GeS2 (space group P42/nmc), temperature: 300 / r2SCAN+rVV10 / lattice thermal conductivity along c at 300 K by the Boltzmann equation in r2SCAN: 1.29 W/(m K)
CsIn5Te8 (space group P2), temperature: 300 / r2SCAN+rVV10 / lattice thermal conductivity along c at 300 K by the Boltzmann equation in r2SCAN: 0.37 W/(m K)
zinc telluride, temperature: 300 / r²SCAN / lattice thermal conductivity along c at 300 K by the Boltzmann equation in r2SCAN: 19.19 W/(m K) / rise in the lattice thermal conductivity in r2SCAN at 300 K with one isotope of each element: 4.33 % [experiment: thermal conductivity = 18 W/(m K) (300 K)]
indium monoxide (space group I4/mmm), temperature: 300 / r²SCAN / lattice thermal conductivity along c at 300 K by the Boltzmann equation in r2SCAN: 20.31 W/(m K)
TlLa₂Mo₂O₈(AsO₄) (space group C2/c), temperature: 300 / r²SCAN / lattice thermal conductivity along c at 300 K by the Boltzmann equation in r2SCAN: 1.23 W/(m K)